First-principles data

Crystal, Space group, Case, Method, Remark, Result, experimental value
Mg14AlBi, "P-6m2, No. 187", (10-11) surface plane, DFT (r2SCAN), -, surface energy 0.64 J/m², -
Sr4AlNbO8, "P2_1/c, No. 14", "V_O center, Wyckoff site 4e at 0.05, 0.71, 0.87, growth conditions giving the lowest defect formation energy", r²SCAN with HSE06 band edges, further charges may be stable, formation energy with Fermi level at valence band top (charge 0) 1.68 eV, -
RhCuTe4, "P2/m, No. 10", -, DFT (PBEsol), -, volume 23.7 Å³ per atom, -
Pd2Sn3, "P6_3/mmc, No. 194", -3% equibiaxial strain in (10-10), r²SCAN+D3(BJ), -, volume 20.7 Å³ per atom, -
SrCaGa2Al2, "P-3m1, No. 164", -, DFT (r2SCAN), -, unscreened plasma energy of free electrons 2.53 eV; least unscreened plasma energy over polarisations 1.87 eV; lowest plasmon 12.16 eV; plasmonic quality −ε1/ε2 at 633 nm 0.11; sunlight absorbed by an opaque piece 50 %; daylight through a 10 nm film 35 %, -
MoMnF5, "C2/c, No. 15", -, DFT (PBEsol), -, magnetic moment 0.29 μB per atom, -
SrHgSi, "P6_3/mmc, No. 194", +0.8% [0001] uniaxial strain, SOGGA, -, volume 25.2 Å³ per atom, -
Ba2Ag5LaSe5S, "Cm, No. 8", +0.5% equibiaxial strain in (010), DFT (PBEsol), doubtful, static dielectric constant 15.9, -
Sr2IrTaO6, "C2/m, No. 12", positive charge carriers (holes), r²SCAN + SOC, -, Seebeck coefficient at 900 K (doping 1e+18 per cm³) 838 μV/K; Seebeck coefficient at 900 K (doping 1e+19 per cm³) 641 μV/K; Seebeck coefficient at 900 K (doping 1e+20 per cm³) 442 μV/K; Seebeck coefficient at 900 K (doping 1e+21 per cm³) 244 μV/K, -
MgPt2Al2, "Pmmn, No. 59", -, DFT (r2SCAN), -, colour CIELAB (L*) 84; colour CIELAB (a*) -1; colour CIELAB (b*) 15; colour CIELAB (C*) 15, -
V3W2Ru, P4/mmm, -, DFT (r2SCAN), -, reflectance (450 nm) 58 %; reflectance (550 nm) 61 %; reflectance (633 nm) 61 %; reflectance (650 nm) 60 %, -
thallium(I) orthoborate, "P6_3/m, No. 176", -, DFT (r2SCAN), -, volume 20.1 Å³ per atom, volume = 20.09 Å³/atom (diffraction)
SrZrxRu1−xO3 (x = 0.75), "Pnma, No. 62", random-alloy phase, DFT (r2SCAN), -, mean sizes of spin moments in atomic spheres (Ru) 1.14 μB, -
Cs2Y2NpS6, "C2/m, No. 12", -, r²SCAN+rVV10, -, "electrons per atom (filled shells, Cs 5p) 6.0; band centre from the valence band top (filled shells, Cs 5p) -8.11 eV; electrons per atom (filled shells, Y 4d) 1.7; electrons per atom (filled shells, Np 6d) 2.3; electrons per atom (filled shells, Np 5f) 3.9; band centre from the valence band top (filled shells, Np 5f) -0.53 eV", -
PtSe2, R-3m, -, r²SCAN+rVV10, without LO-TO splitting, highest zone-center phonon 231 cm⁻¹, -
HfRu2Ga, "P4/mmm, No. 123", -, rSCAN, -, formation energy -0.67 eV per atom, -
Eu3TaAs3O, Pnma, -, hybrid DFT (HSE06), -, theoretical least direct gap 0.62 eV, -
InGaSbAs, "Cm, No. 8", -, DFT (r2SCAN), -, density 5.507 g/cm³; mean distance to the nearest neighbour 2.574 Å; lattice constant a 14.38 Å; lattice constant b 4.332 Å; lattice constant c 7.499 Å; β of the conventional cell 100.1 °, -
MgAl2SiN4, I-42m, "Si on Al's site, in the growth that favours it most", r²SCAN with HSE06 band edges, -, formation energy with Fermi level in mid gap -0.73 eV, -
Na3VO3S, "R3c, No. 161", -, DFT (r2SCAN), -, highest polar longitudinal frequency 914 cm-1, -
ScAl2Si2, "P-3m1, No. 164", -, SCAN+rVV10, doubtful: it includes the strain energy of another functional's geometry, formation energy -0.33 eV per atom, -
Fe2Ti3Sb(PO4)6, "P1, No. 1", -, hybrid DFT (HSE06), -, theoretical least direct gap 1.88 eV; theoretical band gap with spin-orbit coupling 1.86 eV, -
CsKLi2Sn2S4, "Cm, No. 8", -, DFT (r2SCAN), -, formation energy -1.11 eV per atom, -
Zr2PtS6, P-3m1, "V substituting for Pt, 1 in 4", r²SCAN+D3(BJ), -, net spin moment of the cell 1 μB; largest spin moment on one atom 1.295 μB, -
CaO2, C2/c, -4.5% biaxial strain in the (001) plane, PET-OMat-S (machine-learned potential), -, mean lattice thermal conductivity at 300 K 11.91 W/(m K); mean lattice thermal conductivity at 300 K with a single isotope of each element 12.05 W/(m K), -
CaYTi2O6, "Pc, No. 7", -, r²SCAN+U, -, volume 11.4 Å³ per atom, -
CdAl4As4Se, "R3m, No. 160", In_Cd center, r²SCAN with HSE06 band edges, -, unpaired electrons (charge +1) 0.00; unpaired electrons (charge 0) 1; unpaired electrons (charge -1) 0.00, -
Nb6MoRh, "I4/mmm, No. 139", -, DFT (r2SCAN), -, reflectance (450 nm) 58 %; reflectance (550 nm) 62 %; reflectance (633 nm) 65 %; reflectance (650 nm) 66 %, -
MnHfN2, P3m1, -, DFT (r2SCAN), "doubtful: a missing or small moment may come from starting with too little spin, or none", lowest optical phonon at the zone centre (negative if imaginary) 183.7 cm⁻¹, -
alpha-Ba2ZrF8, -, -, DFT (r2SCAN), -, mean longitudinal polar phonon 41 meV, -
Y2AlN3, "C2/m, No. 12", -, MACE-MPA-0 (machine-learned potential), -, bulk modulus 152 GPa, -
ScPtSi3, "P2/m, No. 10", -, DFT (r2SCAN), -, states at the Fermi level 0.24 per eV per atom, -